{"compound": "CuAg3S2", "space_group": "I41/a, no. 88", "system": "biaxial ε_∥ = -1.6%, (001) plane", "measured": "unstrained CuAg3S2 (I41/amd): volume 18.41 Å³/atom (diffraction)", "method": "PBEsol", "volume [Å³/atom]": 17.8}
{"compound": "Ir3Hf2Ca", "space_group": "P4/mmm, no. 123", "method": "r2SCAN", "volume [Å³/atom]": 18.4}
{"compound": "C16H22N8NiO10", "space_group": "P-1, no. 2", "method": "r²SCAN+rVV10", "volume [Å³/atom]": 9.0}
{"compound": "Rh4Fe3Mn", "space_group": "P4/mmm, no. 123", "method": "r2SCAN", "volume [Å³/atom]": 13.6}
{"compound": "CrB2", "space_group": "R-3m", "measured": "CrB2 (P6/mmm): volume 7.82 Å³/atom (diffraction)", "method": "r2SCAN", "volume [Å³/atom]": 7.8}
{"compound": "Sc2In3N5", "space_group": "Imm2", "method": "PBEsol", "volume [Å³/atom]": 14.9}
{"compound": "CaGaSb2", "space_group": "C2/m", "method": "r2SCAN", "volume [Å³/atom]": 28.5}
{"compound": "ZrRu3Si2", "space_group": "P-3m1, no. 164", "method": "PBEsol", "volume [Å³/atom]": 13.8}
{"compound": "Hg2As3Cl", "space_group": "C2/c", "method": "r²SCAN+rVV10", "volume [Å³/atom]": 24.7}
{"compound": "AlCu5Co2", "space_group": "R-3m, no. 166", "system": "uniaxial strain ε = -1.5% along [0001]", "method": "MACE-MPA-0 (machine-learned potential)", "volume [Å³/atom]": 12.0}
{"compound": "AlInAu2Pt2Ti2", "space_group": "P-4m2, no. 115", "method": "HSE06", "volume [Å³/atom]": 16.5}
{"compound": "NiMo2Ta", "space_group": "R-3m, no. 166", "method": "PET-OMat-S (machine-learned potential)", "volume [Å³/atom]": 15.5}
{"compound": "cobalt monosilicide (CoSi)", "space_group": "Pnma, no. 62", "system": "biaxial ε_∥ = -2.4%, (001) plane", "method": "HSE06", "volume [Å³/atom]": 10.8}
{"compound": "C9H13NO6", "space_group": "P21, no. 4", "method": "r²SCAN+rVV10", "volume [Å³/atom]": 8.6}
{"compound": "wurtzite gallium(III) nitride", "system": "biaxial ε_∥ = +1%, (10-10) plane", "measured": "unstrained GaN (P63mc): volume 11.52 Å³/atom (diffraction)", "method": "PET-MAD-S 1.6 (machine-learned potential)", "volume [Å³/atom]": 11.5}
{"compound": "CH3NH3PoI3", "space_group": "Pm, no. 6", "method": "r2SCAN", "volume [Å³/atom]": 21.4}